DFT results

LiMgNiTeO6 (P1); r2SCAN+U (remark: the magnetic order is undecided); highest magnetic moment on any atom 0.97 μ_B; magnetization 0.11 T; energy advantage of parallel spin alignment over the best alternative arrangement 1 meV per magnetic atom
ordered InTe0.5Se0.5 (R3m), 2D slab, 2-layer-thick film; PBE+D3(BJ); energy of cleavage 0.32 J m⁻²
TaCuRb2Se4 (Fddd); r2SCAN+rVV10; calculated band-gap energy 1.78 eV
Fe2Na7O6 (P2_1/m); r2SCAN; ρ 3.08 g/cm³; decomposition energy (negative if stable) 41 meV per atom; energy of cohesion 3.80 eV per atom
ThOI (P4/nmm); r2SCAN+rVV10; ρ 8.42 g/cm³; decomposition energy (negative if stable) 157 meV per atom; energy of cohesion 6.16 eV per atom; D(EF) 0.42 per eV per atom
WNF3 (Cmc2_1), without spin polarization; r2SCAN+U+rVV10; ρ 6.50 g/cm³
hexagonal ReB2; PET-OMat-S (machine-learned potential); V/N 9.2 Å^3/atom [lab value: volume 9.08 Å³/atom (diffraction)]
Ga6La (Pm-3m); r2SCAN; ΔHf 0.18 eV per atom
AuBiTe3 (R3m); optB86b-vdW; ρ 8.98 g/cm³; decomposition energy (negative if stable) 68 meV per atom; D(EF) 0.66 per eV per atom
Li (Im-3m), +1.6% (001) biaxial strain, out-of-plane dimension fixed; PBEsol; intrinsic resistivity at 300 K 10.8 μΩ cm [lab value: unstrained Li (Im-3m): resistivity 8.55 μΩ cm (DC)]
Al2CuS4, 2D slab, 2L, parallel orientation, S eclipsing S; PBE+D3(BJ); density of states within about 0.2 eV of the Fermi energy 0.298 states/eV per atom; interlayer binding energy Eb of the two sheets 0.542 J m⁻²
Lu7Na2K3O13 (Pmn2_1), compare: mixture; PBEsol against the same mixture; E(compound) − E(competing-phase mixture) in PBEsol 31 meV per atom
AlB2-type ScB2 (P6/mmm); PBEsol; basal-plane ρλ 9.071 10⁻¹⁶ Ω m²; ρλ along the c-axis 10.87 10⁻¹⁶ Ω m²
Ca3PCl3 perovskite; PBE; V/N 26.6 Å^3/atom [lab value: volume 26.22 Å³/atom (diffraction)]
rock-salt MnO; r2SCAN; ΔHf -1.87 eV per atom [lab value: formation enthalpy -385 kJ/mol (298 K)]
NdHO (P-62m); HSE06 (remark: 4f levels left out); calculated band-gap energy 4.16 eV
ScRhAl5 (P4/mmm); r2SCAN; shear elastic modulus 72.2 GPa; modulus of elasticity in tension 178 GPa
BiZrTh (I4/mmm); r2SCAN+rVV10; ρ 10.52 g/cm³; decomposition energy (negative if stable) 10 meV per atom; energy of cohesion 5.49 eV per atom; D(EF) 0.73 per eV per atom
GaAlO3 (Cm), P substituting for O (next to 1 Al and 2 Ga), 5.56% P; HSE06@PBE; calculated highest occupied to lowest unoccupied eigenvalue gap 1.869 eV; net spin magnetisation per cell 1 μ_B; largest on-site spin moment 0.279 μ_B
Rh on Rh(100), at 530 K and 0.05 ML/s; PBE; terrace diffusion barrier 0.912 eV; downward interlayer diffusion barrier 1.21 eV
SbF3 (C2/m); r2SCAN+rVV10; V/N 16.2 Å^3/atom [lab value: SbF3 (Ama2): volume 16.76 Å³/atom (diffraction)]
white tin (Sn), pressure: 6 GPa; PBEsol; cell length a 5.665 angstrom; unit-cell edge length c 3.071 angstrom; ρ 8.000 g/cm³; mean nearest-neighbour distance 2.935 angstrom; minimum first-shell coordination distance d_min of Sn 2.935 angstrom; distance from Sn to its farthest first-shell neighbor 3.071 angstrom [lab value: Sn (white tin, I41/amd) at ambient pressure: density 7.3 g/cm³ (293 K); Sn (β (tetragonal), I41/amd) at ambient pressure: a = 5.832, c = 3.182 Å]
corundum-type Ta2Mg4O9; r2SCAN (remark: without LO-TO splitting); highest optical phonon frequency at Γ 818 cm-1 [lab value: highest zone-centre phonon 823 cm⁻¹ (powder, 84 K, Raman scattering)]
Mo2CoKO8 (P-3m1); r2SCAN; ρ 3.74 g/cm³; energy of cohesion 5.26 eV per atom
spinel Cr2CdSe4 (Fd-3m), +2% [111] uniaxial strain; WC; magnetic moment 0.86 μB per atom [lab value: unstrained Cr2CdSe4 (spinel, Fd-3m): saturation moment per atom 0.854 μB]
TiGeO4 (I-4m2); r2SCAN (remark: without LO-TO splitting); highest optical phonon frequency at Γ 753 cm-1
LiH (P6_3/mmc); r2SCAN+D4; magnetic moment 0.00 μB per atom
CuAl2-type FeGe2; PBEsol+DMFT at 600 K with a fixed double counting; relative DMFT spectral weight of the magnetic ions at the poorer gap edge (taken as 0 for no gap or a gap set by a wide band) 0.0 %
CaBiO2I (I4mm); r2SCAN; electronic contribution to the dielectric constant from r2SCAN 5.12
ZrHf2C3 (I4/mmm); PBEsol; V/N 12.4 Å^3/atom
RuFe3Si4 (R3); r2SCAN; highest magnetic moment on any atom 1.55 μ_B; magnetization 0.51 T; modulus of the electron spin polarization P(EF) 81 %; energy advantage of parallel spin alignment over the best alternative arrangement 8 meV per magnetic atom
WMoCV (P3m1); LDA; V/N 12.5 Å^3/atom